First-principles data

compound; space group; case; experiment; method; remark; result
Zr2InAl; P4/mmm; -; -; DFT (r2SCAN); -; "elastic shear modulus 56.6 GPa; elastic modulus (E) 144 GPa; lateral contraction ratio ν 0.27; ρ_calc 6.54 g cm⁻³; modulus of hydrostatic compression 104 GPa; universal anisotropy index A^U 0.88"
orthorhombic Bi1 In2 Pt3; #63; -; -; DFT (r2SCAN); -; "lightness (L*) 80; a* coordinate in CIELAB color space 2; colour coordinate b* 3; chroma in the CIE L*a*b* colour space 4"
YOs2Si2; I4/mmm; -; -; DFT (r2SCAN); -; "Os–Si nearest-neighbor distance 2.38 angstrom; Y–Os nearest-neighbor distance 3.18 angstrom"
rhombohedral Sn2 Te3; #166; -; -; RPA@r²SCAN; -; enthalpy of formation -0.20 eV/atom
orthorhombic B3 Hf1 Ti1; #63; -; -; DFT (r2SCAN); -; "Bader partial charge averaged over Hf sites 1.71 e; Bader partial charge averaged over Ti sites 1.31 e; Bader partial charge averaged over B sites -1.01 e"
monoclinic Al1 As4 Ga1 Mn2 O16; #5; -; -; r²SCANh; -; ρ_calc 3.61 g cm⁻³
Sr2Pd6Ge; C2/m; -; -; DFT (r2SCAN); -; "Sr 4d partial density of states at the Fermi level per eV per Sr atom 0.19; Pd 4d partial density of states at the Fermi level per eV per Pd atom 0.14; Ge 4s partial density of states at the Fermi level per eV per Ge atom 0.025; Ge 4p partial density of states at the Fermi level per eV per Ge atom 0.34"
V; Im-3m; -; volume = 13.85 Å³/atom (300 K, diffraction); DFT-LDA; -; average volume per atom 12.5 Å³ per atom
rhombohedral Er1 Li1 Se2; #166; (0001) surface plane, a half-occupied layer of Li termination above Se, from the bulk band edges; -; hybrid DFT (HSE06); 4f levels left out; E_vac − E_VBM 4.85 eV
orthorhombic Cr1 Cs2 Fe1 S4; #70; -; -; r²SCAN+rVV10 shifted to the HSE06 gap; -; "refractive index na at 589 nm 2.82; nb(589 nm) 2.24; c-axis refractive index at 589 nm 2.25"
monoclinic Pd7Se2(001) on orthorhombic CaSnO3(010); -; -; -; r²SCAN+rVV10; this method failed a lab check: work of separation; ideal work of separation 1.57 J/m2
hexagonal C2 Si1 Ta1; #186; -; -; DFT (PBEsol); -; average volume per atom 12.2 Å³ per atom
hexagonal BN(0001) on cubic BAs(111)B; -; -; -; r²SCAN+rVV10; -; minimum distance across the interface d_min 3.52 angstrom
orthorhombic Ag7 F5 Se1; #63; -; -; DFT (r2SCAN); -; "Ag 4d partial density of states at the Fermi level per eV per Ag atom 0.008; Se 4p partial density of states at the Fermi level per eV per Se atom 0.11; F 2p partial density of states at the Fermi level per eV per F atom 0.001"
tetragonal Co2 Na5 S5; #107; -; -; DFT (r2SCAN); -; bulk modulus B0 32 GPa
orthorhombic Ba2 Sb2 Zn1; #72; (130) surface plane, Ba termination above Sb and BaSb, from the bulk band edges; -; r²SCAN+rVV10; -; E_vac − E_VBM 2.80 eV
trigonal Mg1 O9 Sr3 V2; #164; -; -; DFT (r2SCAN); -; "B/G ratio 1.54; longitudinal elastic wave velocity (vl) 7.43 km s⁻¹; speed of sound (transverse waves) 4.38 km s⁻¹; average elastic wave velocity vm 4.85 km s⁻¹; characteristic Debye temperature Θ 638 K; minimal lattice thermal conductivity (k_min) 1.8 W/mK"
monoclinic As1 Cd1 In1 O5; #15; -; -; DFT (r2SCAN); -; "4s orbital population per As atom (occupied states) 0.5; barycentre of the filled part of the As 4s band referenced to the valence band edge Ev -8.72 eV; 4p orbital population per As atom (occupied states) 1.2; barycentre of the filled part of the As 4p band referenced to the valence band edge Ev -4.95 eV; 2p orbital population per O atom (occupied states) 5.0; barycentre of the filled part of the O 2p band referenced to the valence band edge Ev -2.53 eV"
tetragonal Ce1 I2 La1 O2; #99; -; -; r²SCAN+rVV10; -; "energy above the convex hull 1 meV/atom; cohesive energy per atom 5.91 eV/atom; ρ_calc 6.02 g cm⁻³; formation enthalpy with spin-orbit coupling -3.038 eV/atom"
cubic Ru4 Ti1 V3; #229; -; -; DFT (r2SCAN); -; "ρ_calc 9.145 g cm⁻³; mean nearest-neighbour distance 2.613 angstrom; a-axis length 6.034 angstrom; mean bond length at the V site for 8-fold coordination 2.613 angstrom; mean bond length at the Ti site for 8-fold coordination 2.613 angstrom"
AsIO5; Cc; -; -; DFT (r2SCAN); -; "energy above the convex hull 49 meV/atom; cohesive energy per atom 3.28 eV/atom; ρ_calc 4.40 g cm⁻³; formation enthalpy with spin-orbit coupling -0.656 eV/atom"
Ir3Cu; C2/m; -; -; DFT (r2SCAN); -; "EFG Vzz (Cu) -0.86 ×10²¹ V/m²; Cu quadrupolar coupling constant CQ (absolute value) 4.57 MHz; highest ν_NQR(Cu) 2.29 MHz"
hexagonal Ir1 Mg1 Si1 Zn1; #187; -; -; DFT (r2SCAN); -; "Zn quadrupolar coupling constant CQ (absolute value) 2.92 MHz; highest ν_NQR(Zn) 0.876 MHz"
tetragonal Au2 Mn1 Pd1; #123; -; -; r²SCAN + SOC; -; "magnetic anisotropy constant K 0.81 MJ/m³; magnetocrystalline energy 0.33 meV per magnetic atom"
monoclinic B2 Be1 Ca1 O5; #14; p-type transport; -; HSE06 + SOC; The holes are so heavy that they may hop rather than move in bands, which the calculation assumes; "Seebeck coefficient (1e+18 cm⁻³ doping, 900 K) 838 μV K⁻¹; Seebeck coefficient (1e+19 cm⁻³ doping, 900 K) 640 μV K⁻¹; Seebeck coefficient (1e+20 cm⁻³ doping, 900 K) 442 μV K⁻¹; Seebeck coefficient (1e+21 cm⁻³ doping, 900 K) 245 μV K⁻¹"
monoclinic Cl1 F1 H4 Na6; #12; -; -; PET-MAD-S 1.6 (machine-learned potential); -; average volume per atom 15.2 Å³ per atom
trigonal Cu1 Mg6 Pd10; #162; -; -; DFT (r2SCAN); -; average volume per atom 15.5 Å³ per atom
NiSnTaO6; P42nm; -; -; hybrid DFT (HSE06); -; theoretical band-gap energy 1.70 eV
orthorhombic Al1 Ga1 Sc1 Zn2; #44; -; -; DFT (r2SCAN); -; Debye temperature derived from elastic moduli 412.7 K
V2Rh5Pt5; C2/m; -; -; DFT (r2SCAN); -; "C11 411 GPa; C12 215 GPa; C13 194 GPa; C22 405 GPa; C23 212 GPa; C33 408 GPa"
orthorhombic Cu2 S2 Se1 Si1; #44; -; -; DFT (r2SCAN); -; "ε∞ 8.69; ε_ion 2.06; optical refractive index 2.95; refractive index anisotropy (Δn) 0.126; below-gap reflectance 0.243; electronic polarisability 19.1 Å³ per formula unit"
Nb2Te5; P21/m; -; -; r²SCAN+rVV10; -; average volume per atom 27.8 Å³ per atom